Task: estimate the r2SCAN shifted to the HSE06 gap result for RbAgInF6 (space group #5).
Answer: principal refractive index at 589 nm (axis inclined 37° to c) 1.41, real part of the refractive index at 589 nm with the electric field 39° off the a axis 1.51 and n_b(589 nm) 1.55

Task: estimate the SevenNet-l3i5 (machine-learned potential) result for Fe6CoPt2Ni (space group P4mm).
Answer: G_Hill 48.17 GPa, VRH-averaged elastic modulus E 132.1 GPa, elastic modulus C11 204.0 GPa, elastic modulus C12 134.3 GPa, elastic modulus C13 164.8 GPa and elastic modulus C33 214.3 GPa

Q: What does r2SCAN+rVV10 give for NaCeSe4 (space group #125)?
A: The EFG tensor eigenvalue V_zz for Na is 0.086 ×10²¹ V/m², the quadrupole asymmetry parameter for sodium is 0.00, the Na quadrupolar coupling constant C_Q (absolute value) is 0.217 MHz, the highest nuclear quadrupole resonance frequency of sodium is 0.109 MHz, the EFG tensor eigenvalue V_zz for Se is 53.4 ×10²¹ V/m² and the quadrupole asymmetry parameter for selenium is 0.10.

Task: estimate the r2SCAN+rVV10 result for CuSnOF7 (space group P4mm).
Answer: density ρ 3.98 g/cc, energy relative to competing phases 245 meV per atom and cohesive energy (E_coh) 3.44 eV/atom

Task: estimate the DFT (LDA) result for stannite-type Cu2CdSnTe4 (+1.6% uniaxial strain parallel to [001]).
Answer: lowest zone-center optical phonon frequency (negative if imaginary) 45.65 cm-1

Task: estimate the DFT-r2SCAN result for Ba3V2O8 (space group R-3m).
Answer: calculated E_g^dir 4.35 eV
In the lab, Ba3V2O8 (R-3m) shows a band gap of 3.57 eV (powder, UV-vis diffuse reflectance).

Q: What does G₀W₀@r2SCAN give for Ba2ZnSi2O7 (space group #15)?
A: The calculated difference between the direct and fundamental G0W0 band gaps without excitonic effects is 0.17 eV.

Q: What does DFT-r2SCAN give for Ti3Ir2Au (space group #123)?
A: The mean-field transition temperature T_MF is 359 K, the asymptotic Curie temperature is 359 K and the magnon bandwidth is 593 meV.

Task: estimate the PET-OMat-S (machine-learned potential) result for Pd2Au2Zn (space group #139).
Answer: lowest zone-center optical phonon frequency (negative if imaginary) 66.63 cm-1

Task: estimate the DFT-r2SCAN result for Y2CoRhB2N2 (space group P-4m2).
Answer: second-order elastic constant C11 308 GPa, second-order elastic constant C12 147 GPa, second-order elastic constant C13 143 GPa, second-order elastic constant C33 375 GPa, second-order elastic constant C44 110 GPa and second-order elastic constant C66 141 GPa

Task: estimate the r2SCAN+rVV10 result for the Fm-3m Al(111)/P4/mmm NbRu(101) interface.
Answer: interface separation energy 3.79 J m⁻², minimum atom–atom distance between film and substrate 2.44 Å and work function of the film minus that of the substrate -0.389 eV

Task: estimate the r2SCAN+U result for SrMgCoF6 (space group #163).
Answer: Co magnetic moment 2.65 μ_B

Task: estimate the DFT-r2SCAN result for Ba2CuGa3Sn4 (space group #115).
Answer: interband imaginary permittivity ε″ at 0.5 eV 45, interband imaginary permittivity ε″ at 0.75 eV 28, interband imaginary permittivity ε″ at 1 eV 18, interband imaginary permittivity ε″ at 1.25 eV 18, interband imaginary permittivity ε″ at 1.5 eV 24 and interband imaginary permittivity ε″ at 2 eV 24

Task: estimate the DFT-HSE06 result for ZnAlON (space group #26).
Answer: calculated E_g^dir 2.51 eV and bandgap calculated with spin–orbit coupling (SOC) 2.51 eV

Q: What does the study of adsorption in HSE06 (starting from r2SCAN's structures) give for the (10-10) surface plane of Ti2InN MAX phase?
A: The hydrogen adsorption energy calculated with the HSE06 hybrid functional is -0.58 eV, the E_ads of OH (HSE06) is -1.35 eV and the difference in adsorption energy (H minus OH) at the HSE06 level is 0.77 eV.

Task: estimate the DFT-PBEsol result for a (110)-cut slab of TaNbVW (slab thickness of about 11 Å).
Answer: density of states within about 0.2 eV of the Fermi energy 1.192 states/eV per atom

Q: What does r2SCAN with HSE06 band edges give for W on Ta's site in CsBa2Ta3O10 (space group P4/mmm) (site 2h at 0.5 0.5 0.21) (remark: further charges may be stable)?
A: The number of unpaired electrons per defect of charge +1 is 0.00 and the number of unpaired electrons per defect of charge 0 is 1.

Q: What does r2SCAN+D3 give for SrFe2As2 (space group I4/mmm)?
A: The volume per atom is 19.5 Å³ per atom.
In the lab, SrFe2As2 (I4/mmm) shows a volume of 19.04 Å³/atom (diffraction).

Task: estimate the r2SCAN with HSE06 band edges result for a silicon vacancy (VSi) in Y4Si2O7S3 (space group #141) (remark: further charges may be stable).
Answer: trap level E_t − E_v (−2/0) 0.77 eV, trap depth E_c − E_t (−2/0) 2.76 eV, trap level E_t − E_v (−4/−2) 1.62 eV and trap depth E_c − E_t (−4/−2) 1.91 eV

Task: estimate the r2SCAN+rVV10 and r2SCAN result for Sr2ZnP2 (space group Ibam).
Answer: average LO phonon energy 34 meV

Q: What does DFT-r2SCAN give for PtAu2Sn4 (space group #12)?
A: The bare Drude plasma energy is 5.90 eV, the lowest bare plasma energy over all polarisations is 4.40 eV, the ħω of the lowest plasmon is 13.95 eV, the LSPR quality factor −ε′/ε″ (λ = 633 nm) is 0.42, the absorptance averaged over the solar spectrum in the opaque limit is 30 % and the visible light transmittance of a 10 nm film is 17 %.

Task: estimate the r2SCAN shifted to the HSE06 gap result for K3In3OsO8 (space group #166).
Answer: direct absorption coefficient at 589 nm 0.11 per μm and ideal PCE at 0.5 μm absorber thickness (direct transitions only) 16.1 %

Q: What does r2SCAN+rVV10 with HSE06 band edges give for a film of Fm-3m CaO(100) on Pm-3m BaZrO3(100)?
A: The valence band offset ΔE_v (positive if lower in the substrate) is 0.391 eV and the conduction band offset ΔE_c (positive if lower in the substrate) is 1.02 eV.

Q: What does DFT-r2SCAN give for SrY2In3 (space group #123)?
A: The product of resistivity and electron mean free path along the least favourable axis is 48.4 ×10⁻¹⁶ Ω m².

Task: estimate the DFT-HSE06 result for YPSe2S2 (space group #2).
Answer: calculated E_g^dir 2.46 eV and bandgap calculated with spin–orbit coupling (SOC) 2.35 eV

Task: estimate the r2SCAN+U+rVV10 result for Cs4CaMn3Cl12 (space group #229).
Answer: Néel temperature 52 K, mean-field transition temperature T_MF 84 K, asymptotic Curie temperature -92 K, magnon bandwidth 8.7 meV and spin-wave velocity along the fastest direction 3.9 km/s

Q: What does r2SCAN+rVV10 give for Sr2GaGeAs (space group P21/m)?
A: The interband transition threshold is 0.78 eV, the absorptance averaged over the solar spectrum in the opaque limit is 60 %, the visible light transmittance of a 10 nm film is 37 %, the spectral width of the hyperbolic regime is 0.00 eV and the average interband dielectric loss factor ε″ over the 800–2500 nm band is 7.9.

Task: estimate the r2SCAN+U result for MgNi2O3 (space group #71).
Answer: shear modulus of elasticity 117 GPa and modulus of elasticity 294 GPa

Q: What does HSE06 with spin–orbit coupling give for the CdS0.1875Te0.8125–Hg0.5Mg0.5S0.125Se0.125Te0.75 heterointerface, coherently strained to (110)-oriented CdTe?
A: The conduction band offset ΔE_c (positive if lower in the first layer) is -0.155 eV, the valence band offset ΔE_v (positive if lower in the second layer) is 0.0634 eV, the calculated E_g(first layer) is 1.04 eV and the calculated E_g(second layer) is 0.949 eV.

Task: estimate the r2SCAN+U result for BaCo2(AsO4)2 (space group #148).
Answer: bulk elastic modulus 67 GPa

Task: estimate the DFT-r2SCAN result for Hf2Ga2Al3 (space group #12).
Answer: second-order elastic constant C46 -3.8 GPa

Q: What does r2SCAN+rVV10 with HSE06 band edges give for Fm-3m NaBr(100) on Fm-3m LiI(100)?
A: The valence band offset ΔE_v (positive if lower in the substrate) is -1.37 eV and the conduction band offset ΔE_c (positive if lower in the substrate) is -0.992 eV.